Computed values

Compound  Space group  Case  Theory  Remark  Result  experiment
BiYO4  #15  -  HSE06+D3  -  computed minimum direct energy gap 2.65 eV; mass density 7.88 g/cc  -
RuY2F2  #139  -  r²SCAN  -  D(E_F) 0.21 per eV per atom  -
AgScW2O8  C2/c  at 600 K  r²SCAN  -  median free path of the heat carriers 8.5 nm; v_median of heat-carrying phonons 2.4 km/s; median lifetime of heat-carrying phonons 3.4 ps  -
FeYBaO4  #62  -  HSE06  -  computed minimum direct energy gap 3.63 eV  -
Al3Ni2Y  #191  -  r²SCAN  without LO-TO splitting  highest Γ-point phonon frequency 369 1/cm  -
WLaBa2O6  #12  -  r2SCAN+U  -  F_vib(50 K) 48 meV/atom; F_vib(100 K) 45 meV/atom; F_vib(200 K) 29 meV/atom; F_vib(298 K) 4 meV/atom; F_vib(600 K) -111 meV/atom; F_vib(1000 K) -321 meV/atom  -
Zn5NiTi2  #139  (110) in-plane biaxial strain of +1%, no out-of-plane cell relaxation  HSE06  -  computed bandgap 0.0 eV  -
Na5Sb  #59  -  r²SCAN  -  ΔE_f -0.3 eV per atom  -
β-MoMgO4  -  -  r²SCAN  -  G 34 GPa; Young modulus 92 GPa  -
rock-salt MgS  Fm-3m  -  GW (G₀W₀@r2SCAN)  -  computed bandgap 4.8 eV  -
C24H34N4NiS4  #2  -  r2SCAN+rVV10  -  energy above the convex hull 161 meV/atom; atomization energy per atom 4.56 eV per atom; mass density 1.45 g/cc  -
Pt2Pd4Ca  #139  -  r²SCAN  -  number of electrons in occupied 4d states per Pd atom 9.4; DOS-weighted average of E − E_F over occupied Pd 4d states -2.44 eV; number of electrons in occupied 5d states per Pt atom 9.0; DOS-weighted average of E − E_F over occupied Pt 5d states -3.18 eV  -
BaCoCm2S5  #140  -  r²SCAN  -  m_e* 1.00 m_e  -
Cu4TeSe3  #31  -  r²SCAN  -  Drude plasma energy ħΩ_p 3.78 eV; v_F,rms 4.04 ×10⁵ m/s; product of resistivity and mean free path 15.0 ×10⁻¹⁶ Ω m²; minimum unscreened plasma frequency 3.63 eV; largest principal value of ω_p 4.06 eV; resistivity–mean free path product along the best axis 13.0 ×10⁻¹⁶ Ω m²  -
rutile SnO2  -  Sn vacancy neighboring a Ta atom occupying a Sn lattice site  HSE06  the host may rearrange around Ta_Sn–v_Sn(0); Ta_Sn–v_Sn can rearrange into a lower defect; v_Sn(0) can rearrange into a lower defect; the host may rearrange around v_Sn(0); v_Sn can rearrange into a lower defect  binding energy of the complex for E_F at midgap (energy released on pairing) 1.56 eV; binding energy of the complex for neutral pair from neutral constituents (energy released on pairing) 2.98 eV  -
V2NbB6  #191  -  r²SCAN  -  Nb-4d N(E_F) per eV per Nb atom 0.48; V-3d N(E_F) per eV per V atom 1.33; B-2p N(E_F) per eV per B atom 0.085  -
Bi2Se3S  Cm  -  LDA  doubtful: it includes the strain energy of another functional's geometry  ΔE_f -0.3 eV per atom  -
Mo5WN3  #156  -  HSE06  -  density of states within about 0.2 eV of the Fermi energy 0.385 states/eV per atom  -
Pt2KSe3  #166  -  r2SCAN with spin–orbit coupling  The undoped crystal's own electrons and holes change the coefficient by 10 μV/K or more up to 10¹⁹ per cm³ at 900 K, and the second set's often at heavier doping and lower temperature too. Those values, of which some even have their sign reversed, hang on the gap, and on giving electrons and holes the same relaxation time. r2SCAN usually makes a gap too narrow. HSE06 gives these bands a gap of 1.44 eV  Seebeck coefficient S of the undoped material at 600 K -503 μV K⁻¹; Seebeck coefficient S of the undoped material at 900 K -387 μV K⁻¹  -
Al5Bi3O12  #230  N atom occupying an O lattice site, at the defect's most favorable μ limit  r2SCAN with HSE06 band edges  further charges may be stable  formation energy ΔE_f with the Fermi level at the center of the bandgap 2.64 eV  -
strontium zinc oxide (001) (Pnma) with an arsenic(0001) (R-3m) overlayer  -  -  r2SCAN+rVV10 with HSE06 band edges  this method failed a lab check: a barrier's change between two metals on one substrate  Schottky barrier to the conduction band 1.82 eV; Schottky barrier to the valence band 2.04 eV  -
D03 GaFe3  -  pressurized to 4 GPa  HSE06  -  density of states within about 0.2 eV of the Fermi energy 0.412 states/eV per atom; degree of spin polarisation around E_F -47.22 %; maximum local spin moment 3.161 μB  GaFe3 (Fm-3m) at ambient pressure: ordered moment 2.5 μB (for Fe)
TiNaSbO5  #15  -  r²SCAN  -  computed bandgap 3.3 eV  -
Pt10YBa  #47  -  r²SCAN  -  Drude plasma energy ħΩ_p 4.60 eV; v_F,rms 4.77 ×10⁵ m/s; product of resistivity and mean free path 12.0 ×10⁻¹⁶ Ω m²; minimum unscreened plasma frequency 3.93 eV; largest principal value of ω_p 5.59 eV; resistivity–mean free path product along the best axis 8.18 ×10⁻¹⁶ Ω m²  -
BiSe2  C2/m  -  r2SCAN+rVV10 and r2SCAN  -  electron–LO-phonon coupling constant α_e 0.508; polaronic binding energy of a conduction electron 8.1 meV; effective mass of the electron polaron 0.18 m_e; Fröhlich coupling constant α for holes 0.791; polaronic binding energy of a hole 13 meV  -
tungsten disilicide (001) (I4/mmm)/tantalum oxynitride (11-1) (P2_1/c)  -  -  r2SCAN+rVV10  this method failed a lab check: work of separation  work of interfacial separation 2.25 J/m2  -
Ba2LaAg5S6  C2/m  N on S's site, site 4i at 0.13 0 0.45, in the growth that favours it most  r2SCAN with HSE06 band edges  further charges may be stable  formation energy ΔE_f with the Fermi level at the center of the bandgap 3.79 eV  -
Pt(001) on LaAlO3(10−14) (rhombohedral perovskite structure)  -  -  r2SCAN+rVV10 with HSE06 band edges  -  Schottky barrier to the conduction band 2.44 eV  -
Gd4Si3  #220  -  r²SCAN  -  mass density 6.78 g/cc; energy above the lowest-energy combination of other phases 60 meV/atom; atomization energy per atom 5.04 eV per atom; total DOS at the Fermi energy 0.07 per eV per atom  -
(110) SrLaO4 surface  #8  terminated by O over O and Sr, from the bulk band edges  r²SCAN  -  surface ionization potential (IP) 4.9 eV  -
SnAs2Se2Te2  #160  -  rVV10  -  min. optical phonon freq. at Γ (imag. as negative) -48.63 1/cm  -
tetragonal GeO2  -  -  r²SCAN  -  ΔE_f -1.8 eV per atom  formation enthalpy -580.2 kJ/mol (crII, 298.15 K)